HfO₂ (hafnium oxide), (110) thin film, around 11 angstroms thick, outermost oxygen swapped out for sulfur by PBEsol -> computed minimum direct band gap 0.319 eV
InAl₄P₅ in Imm2, shear strain of +4.5% between the [100] and [001] directions by HSE06 -> computed minimum direct band gap 2.099 eV
C₅H₅Br₃GaN in P2₁/c by HSE06+D3(BJ) -> computed minimum direct band gap 4.911 eV, VRH shear modulus G 3.95 GPa, isotropic Young's modulus in the Voigt–Reuss–Hill (VRH) scheme 10.36 GPa, Poisson's ratio (Voigt–Reuss–Hill average) 0.312
CaO₂ (calcium peroxide) in Pna2₁ by HSE06 -> computed minimum direct band gap 5.851 eV
Ca₂CdBi₂ in Cmc2₁ by HSE06 -> computed minimum direct band gap 0.388 eV, reciprocal of the direction-averaged inverse hole effective mass 0.073 mₑ
C₁₀H₈ClNO₂S in P1̄ by LDA -> computed minimum direct band gap 3.950 eV
C₂₂H₁₄N₂ in P2₁/c by rVV10 -> computed minimum direct band gap 2.040 eV
InGaMgO₄ in R3m by r²SCAN-L -> computed minimum direct band gap 2.530 eV
Cu4Zn2SiGeSe6Te2 in Pm by HSE06 -> computed minimum direct band gap 0.889 eV
HfZr₃O₈ in I4̄2m, -0.75% isotropic strain within the (100) plane by PBEsol -> computed minimum direct band gap 4.075 eV
In₃AlP₃As in P3m1, -0.75% isotropic strain within the (0001) plane by r²SCAN+D4 -> computed minimum direct band gap 1.111 eV
Cs2Ca2AsSb in P4mm by HSE06 -> computed minimum direct band gap 2.225 eV
spinel ZnGa2O4 in Fd-3m, -0.5% uniaxial strain along [111] by HSE06 -> computed minimum direct band gap 4.599 eV
Ge₄SSe₂Te in R3m by rSCAN -> computed minimum direct band gap 0.781 eV
CdS (cadmium sulfide) in P6₃mc by PBE0 -> computed minimum direct band gap 2.835 eV [measured: CdS (cubic, F-43m): band gap 2.41 eV]
MgZrN₂ in R3̄m, -1% isotropic strain within the (0001) plane by HSE06 -> computed minimum direct band gap 3.087 eV
Lu₃Se₂SF₃ in R32 by PBEsol -> computed minimum direct band gap 1.615 eV
Na₂PbHgCl₆ in R3, uniaxially strained by +1.5% along [11̄00], zero transverse strain by LDA -> computed minimum direct band gap 3.035 eV
Ca₂AuP in Fm3̄m by revM11 -> computed minimum direct band gap 4.233 eV
CaAlNO in Pmc21 by HSE06 -> computed minimum direct band gap 3.581 eV
In₃GaAl₂As₅P in Cm by LDA -> computed minimum direct band gap 0.384 eV
tetragonal lanthanum vanadate in I4₁/amd by r²SCAN+D3(BJ) -> computed minimum direct band gap 3.483 eV
zinc-blende aluminum nitride, uniaxially strained by +1.5% along [111], zero transverse strain by SOGGA -> computed minimum direct band gap 3.838 eV [measured: AlN (F-43m): smallest direct gap 5.93 eV (film, spectroscopic ellipsometry)]
wurtzite-derived Mg₂PN₃, +0.5% axial strain in the [001] direction by r²SCAN -> computed minimum direct band gap 5.054 eV